Task: estimate the r2SCAN result for NaVWO6 (R3).
Answer: volume per atom 12 A^3/atom

Task: estimate the LDA result for a sheet of 1T-HfS2 (P-3m1) (3 layers).
Answer: energy of cleavage 0.2 J/m^2

Q: What does PBEsol give for the scandium indium nitride ScInN2 (No. 166) (remark: without LO-TO splitting)?
A: The maximum zone-center phonon frequency (no LO-TO splitting) is 580 cm^-1.

Task: estimate the PET-OMAD-S (machine-learned potential) result for the hafnium zirconium titanium nitride HfZrTi2N2 (No. 38).
Answer: bulk elastic modulus 188 GPa

Q: What does LDA give for tetragonal lanthanum carbide (No. 139) (+2.4% equibiaxial strain in (001))?
A: The electronic DOS in a window of about ±0.2 eV centered on the Fermi energy is 0.341 states/eV per atom, the mean carrier speed at the Fermi energy is 7.302 10⁵ m/s, the strain energy per atom is 11.56 meV/atom and the average in-plane stress (tensile positive) is 5.247 GPa.

Task: estimate the PBEsol result for Zn2STe (P3m1) (-2% biaxial strain in the (0001) plane).
Answer: out-of-plane strain normal to (0001) 1.197 %

Task: estimate the PBE result for In2ZrF6 (P42/m).
Answer: density 2.77 g/cc, decomposition energy ΔEd (compound minus competing phases) 21 meV/atom and cohesive energy Ec 4.81 eV/atom

Task: estimate the r2SCAN result for fergusonite yttrium orthotantalate (No. 15).
Answer: length of lattice vector a 6.997 Å, b 10.97 Å, lattice constant c 5.067 Å, density 7.513 g/cc, mean NN distance 1.965 Å and lattice angle β of the conventional cell 130.7 degrees
As measured, it has b = 10.922 Å (powder X-ray diffraction, on the paper's own axes). As measured, YTaO4 (phase not stated) has a density of 7.5 g/cm³ (Nb-activated phosphor).

Q: What does PBEsol give for the Th-Sc-Pb-Bi compound Th3ScPb3Bi (No. 8)?
A: The ΔEf is -0.4 eV/atom.

Q: What does r2SCAN+rVV10 give for K2CoO3 (Cmcm)?
A: The density is 2.92 g/cc, the decomposition energy ΔEd (compound minus competing phases) is 38 meV/atom and the cohesive energy Ec is 4.06 eV/atom.

Q: What does r2SCAN+U give for Cs2CaFeZr2F14 (Amm2)?
A: The ΔEf is -3.7 eV/atom.

Q: What does PBEsol give for RbCu2Si (R-3m)?
A: The density is 4.46 g/cc and the total DOS at the Fermi energy is 0.42 per eV per atom.